Computed values

Task: estimate the HSE06 result for TaPd9Ga2 (space group I4/mmm, No. 139).
Answer: density of states within about 0.4 eV of the Fermi level 0.258 states/eV per atom

Q: What does r²SCAN with spin–orbit coupling give for C11H8FeN4O7 (space group P-1)?
A: The magnetic anisotropy constant is 0.31 MJ/m³, the magnetic anisotropy energy is 0.68 meV per magnetic atom and the spin magnetisation is 0.13 T.

Q: What does r²SCAN give for ScCuSn (space group F-43m, No. 216)?
A: The bulk modulus is 94 GPa.

Q: What does HSE06 give for Al4SiC4 (space group P63mc, No. 186) (+1% [0001] uniaxial strain)?
A: The computed smallest direct gap is 2.710 eV, the energy relative to the unstrained cell is 1.330 meV/atom and the uniaxial stress, positive in tension is 3.916 GPa.
In experiments on unstrained Al4SiC4 (hexagonal wurtzite-type Al4SiC4, P63mc), the smallest direct gap is 3.2 eV (phase modulated spectroscopic ellipsometry).